Calculated properties

Compound; Space group; Case; Theory; Remark; Result; experiment
Mn1 Ru3; Cmmm; -; GGA-PBE; -; "density of states within about 0.2 eV of the Fermi level 1.616 states/eV per atom; mean Fermi velocity 3.181 10⁵ m/s; spin polarisation near the Fermi level 11.33 %; largest spin moment on one atom 2.788 μB"; -
Mn1 O6 Pb2 Si1; R3; -; r²SCAN+U; -; "largest atomic moment 2.59 μB; magnetisation 0.00 T; lead of parallel spins over the best other order -1 meV per magnetic atom"; -
Ba1 Ni6 Sb2; Cmcm; -; r²SCAN; -; volume 17.1 Å³ per atom; -
Ca1 Co2 N6 Y3; Cm; -; r²SCAN; -; "largest atomic moment 1.58 μB; magnetisation 0.00 T; size of the spin polarisation at Fermi level 0.0 %; lead of parallel spins over the best other order -5 meV per magnetic atom"; -
AlB2-type MoB2; -; at 15 GPa; GGA-PBEsol; -; bulk modulus 380 GPa; MoB2 (P6/mmm): bulk modulus 317 GPa (powder, synchrotron XRD in a diamond anvil cell to 32.1 GPa)
N2 O3 Si3; Cmc2_1; -; MACE-MPA-0 (machine-learned potential); -; lowest optical phonon at the zone centre (negative if imaginary) 140.7 cm⁻¹; -
Al1 Ba1 Be1 I7; P2_1; -; HSE; -; "calculated least direct gap 3.71 eV; calculated band gap with spin-orbit coupling 3.59 eV"; -
Eu1 Nb4 O6; P4/mmm; -; r²SCAN; the magnetic order is undecided; "largest atomic moment 6.79 μB; magnetisation 0.57 T; size of the spin polarisation at Fermi level 9 %; lead of parallel spins over the best other order 1 meV per magnetic atom"; -
ZrHfC2; P-6m2; on the lattice of ZrWC2; SCAN; -; density of states within about 0.2 eV of the Fermi level 0.141 states/eV per atom; -
ruthenarsenite (RuAs); -; -; r²SCAN; -; density of states within about 0.2 eV of the Fermi level 0.673 states/eV per atom; -
zinc-blende GaN; F-43m; +3% biaxial strain in the (001) plane; Stillinger-Weber (force field); -; "energy relative to the unstrained cell 20.21 meV/atom; mean in-plane stress, positive in tension 9.151 GPa"; -
rock salt ZrN; Fm-3m; -; SevenNet-l3i5 (machine-learned potential); -; volume 12.3 Å³ per atom; volume 11.99 Å³/atom (diffraction)
MoSi2-type OsAl2; -; +0.5% biaxial strain in the (110) plane; SevenNet-l3i5 (machine-learned potential); -; volume 14.2 Å³ per atom; -
Na2 O7 P2 Pd1; Imm2; -; G0W0 with the Bethe-Salpeter equation (from r²SCAN); estimated for the indirect exciton, with the direct one at 2.27 eV; calculated optical gap by G0W0 and the Bethe-Salpeter equation 2.07 eV; -
Ag3 C6 Cd1 N6 Rb1; P312; -; r²SCAN; -; "density 3.15 g/cm³; energy above competing phases 312 meV/atom; cohesive energy 4.78 eV/atom"; -
Cu1 S6 Sc1 Ti2; R-3; -; HSE; -; calculated least direct gap 1.18 eV; -